DFT results

formula, symmetry, experiment, functional, result
pyrochlore Os2Cd2O7, -, -, r²SCAN, field gradient Vzz (Cd) -17.4 ×10²¹ V/m²; field gradient's asymmetry (Cd) 0.04
CoCrO4·H2O, C2/c, -, r2SCAN+U, field gradient Vzz (Co) -9.05 ×10²¹ V/m²; field gradient's asymmetry (Co) 0.76; quadrupole coupling size (Co) 91.9 MHz; highest NQR line (Co) 18.5 MHz; field gradient Vzz (Cr) -1.39 ×10²¹ V/m²; field gradient's asymmetry (Cr) 0.61
intermetallic In4Ga3Sn2, "C2/c, monoclinic", -, r²SCAN, field gradient Vzz (Sn) 4.80 ×10²¹ V/m²; field gradient's asymmetry (Sn) 0.94
lead europium iodide PbEuI4, "C2/m, monoclinic", -, r2SCAN+rVV10, field gradient Vzz (Pb) 1.24 ×10²¹ V/m²; field gradient's asymmetry (Pb) 0.13; field gradient Vzz (Eu) 1.08 ×10²¹ V/m²; field gradient's asymmetry (Eu) 0.13; quadrupole coupling size (Eu) 23.5 MHz; highest NQR line (Eu) 7.04 MHz
calcium gold zinc silicide CaAuZnSi2, "I-4m2, tetragonal", -, r²SCAN, field gradient Vzz (Ca) 0.40 ×10²¹ V/m²; field gradient's asymmetry (Ca) 0.00; quadrupole coupling size (Ca) 0.397 MHz; highest NQR line (Ca) 0.085 MHz; field gradient Vzz (Zn) -3.35 ×10²¹ V/m²; field gradient's asymmetry (Zn) 0.00
intermetallic YRuGa, "Pnma, orthorhombic", -, r²SCAN, field gradient Vzz (Ga) 4.64 ×10²¹ V/m²; field gradient's asymmetry (Ga) 0.06; quadrupole coupling size (Ga) 19.2 MHz; highest NQR line (Ga) 9.61 MHz
lanthanum zirconium nickel phosphide LaZrNi2P2, "P-3m1, trigonal", -, r²SCAN, field gradient Vzz (La) -4.59 ×10²¹ V/m²; field gradient's asymmetry (La) 0.00; quadrupole coupling size (La) 22.8 MHz; highest NQR line (La) 4.90 MHz; field gradient Vzz (Zr) -0.52 ×10²¹ V/m²; field gradient's asymmetry (Zr) 0.00
weberite-type GaNiNa2F7, -, -, r2SCAN+U, field gradient Vzz (Ni) -2.63 ×10²¹ V/m²; field gradient's asymmetry (Ni) 0.03; quadrupole coupling size (Ni) 10.3 MHz; highest NQR line (Ni) 5.15 MHz; field gradient Vzz (Ga) 2.41 ×10²¹ V/m²; field gradient's asymmetry (Ga) 0.20
Ca8Mg2Pd, C2/m, -, r²SCAN, field gradient Vzz (Mg) -0.50 ×10²¹ V/m²; field gradient's asymmetry (Mg) 0.44; quadrupole coupling size (Mg) 2.42 MHz; highest NQR line (Mg) 0.702 MHz; field gradient Vzz (Pd) -9.32 ×10²¹ V/m²; field gradient's asymmetry (Pd) 0.15
BaZn2InSn, P4/nmm, -, r²SCAN, field gradient Vzz (Ba) 4.03 ×10²¹ V/m²; field gradient's asymmetry (Ba) 0.00; quadrupole coupling size (Ba) 23.0 MHz; highest NQR line (Ba) 11.5 MHz; field gradient Vzz (In) -11.5 ×10²¹ V/m²; field gradient's asymmetry (In) 0.00
intermetallic Sc5Co2IrIn2, "P4/mbm, tetragonal", -, r²SCAN, field gradient Vzz (Co) 5.20 ×10²¹ V/m²; field gradient's asymmetry (Co) 0.90; quadrupole coupling size (Co) 52.8 MHz; highest NQR line (Co) 10.3 MHz; field gradient Vzz (In) -6.78 ×10²¹ V/m²; field gradient's asymmetry (In) 0.45
calcium bismuth iron oxide CaBiFeO5, "P21/c, monoclinic", -, r2SCAN+U, field gradient Vzz (Ca) 4.14 ×10²¹ V/m²; field gradient's asymmetry (Ca) 0.87; quadrupole coupling size (Ca) 4.09 MHz; highest NQR line (Ca) 0.805 MHz; field gradient Vzz (Bi) 22.1 ×10²¹ V/m²; field gradient's asymmetry (Bi) 0.67
intermetallic PrBi, "P4/mmm, tetragonal", -, r2SCAN+rVV10, field gradient Vzz (Bi) 60.5 ×10²¹ V/m²; field gradient's asymmetry (Bi) 0.00; quadrupole coupling size (Bi) 617 MHz; highest NQR line (Bi) 103 MHz
Ba6Pt2IBr3, C2/m, -, r2SCAN+rVV10, field gradient Vzz (I) 3.59 ×10²¹ V/m²; field gradient's asymmetry (I) 0.30; quadrupole coupling size (I) 59.7 MHz; highest NQR line (I) 17.6 MHz
intermetallic VAuGa, "P21/m, monoclinic", -, r²SCAN, field gradient Vzz (V) -0.29 ×10²¹ V/m²; quadrupole coupling size (V) 0.360 MHz; highest NQR line (V) 0.076 MHz; field gradient Vzz (Ga) -5.82 ×10²¹ V/m²; field gradient's asymmetry (Ga) 0.31
LaCuIn6, P4/mmm, -, r²SCAN, field gradient Vzz (La) 3.16 ×10²¹ V/m²; field gradient's asymmetry (La) 0.00; quadrupole coupling size (La) 15.7 MHz; highest NQR line (La) 3.37 MHz; field gradient Vzz (Cu) 0.87 ×10²¹ V/m²; field gradient's asymmetry (Cu) 0.00
cesium calcium lead fluoride Cs4CaPb3F12, "Im-3m, cubic", -, r²SCAN, field gradient Vzz (Cs) -1.79 ×10²¹ V/m²; field gradient's asymmetry (Cs) 0.00; quadrupole coupling size (Cs) 0.148 MHz; highest NQR line (Cs) 0.032 MHz; field gradient Vzz (Ca) 0.00 ×10²¹ V/m²; field gradient Vzz (Pb) 8.84 ×10²¹ V/m²
intermetallic Sc3Cu3Bi4, "I-43d, cubic", -, r²SCAN, field gradient Vzz (Sc) 1.57 ×10²¹ V/m²; field gradient's asymmetry (Sc) 0.00; quadrupole coupling size (Sc) 8.33 MHz; highest NQR line (Sc) 1.78 MHz; field gradient Vzz (Cu) 0.76 ×10²¹ V/m²; field gradient's asymmetry (Cu) 0.00
double perovskite ReMgSr2O6, -, -, r²SCAN, field gradient Vzz (Sr) -2.03 ×10²¹ V/m²; field gradient's asymmetry (Sr) 0.00; quadrupole coupling size (Sr) 15.0 MHz; highest NQR line (Sr) 2.50 MHz; field gradient Vzz (Mg) 0.07 ×10²¹ V/m²; field gradient's asymmetry (Mg) 0.00
intermetallic SrMgZn3, "P42/mmc, tetragonal", -, r²SCAN, field gradient Vzz (Sr) 1.67 ×10²¹ V/m²; field gradient's asymmetry (Sr) 0.00; quadrupole coupling size (Sr) 12.3 MHz; highest NQR line (Sr) 2.05 MHz; field gradient Vzz (Mg) 1.49 ×10²¹ V/m²; field gradient's asymmetry (Mg) 0.06
bismuth gallium oxide Bi5Ga2O12, "C2/m, monoclinic", -, r²SCAN, field gradient Vzz (Ga) 2.48 ×10²¹ V/m²; field gradient's asymmetry (Ga) 0.86; quadrupole coupling size (Ga) 10.2 MHz; highest NQR line (Ga) 5.72 MHz
cesium lithium manganese sulfide Cs2LiMnS4, "Fddd, orthorhombic", -, r2SCAN+rVV10, field gradient Vzz (Cs) 9.11 ×10²¹ V/m²; field gradient's asymmetry (Cs) 0.87; quadrupole coupling size (Cs) 0.756 MHz; highest NQR line (Cs) 0.149 MHz; field gradient Vzz (Li) -0.051 ×10²¹ V/m²; field gradient's asymmetry (Li) 0.10
intermetallic Y4NiIn, "F-43m, cubic", -, r²SCAN, field gradient Vzz (Ni) 6.42 ×10²¹ V/m²; field gradient's asymmetry (Ni) 0.00; quadrupole coupling size (Ni) 25.2 MHz; highest NQR line (Ni) 12.6 MHz; field gradient Vzz (In) 11.0 ×10²¹ V/m²; field gradient's asymmetry (In) 0.00
beta-FeLiPO4, -, "FeLiPO4 (Pnma): field gradient asymmetry = 0.77 (for Fe, at 4.2 K, by Mössbauer spectroscopy, on a powder)", r2SCAN+U, field gradient Vzz (Li) -0.20 ×10²¹ V/m²; field gradient's asymmetry (Li) 0.03; quadrupole coupling size (Li) 0.198 MHz; highest NQR line (Li) 0.099 MHz; field gradient Vzz (Fe) 15.7 ×10²¹ V/m²; field gradient's asymmetry (Fe) 0.53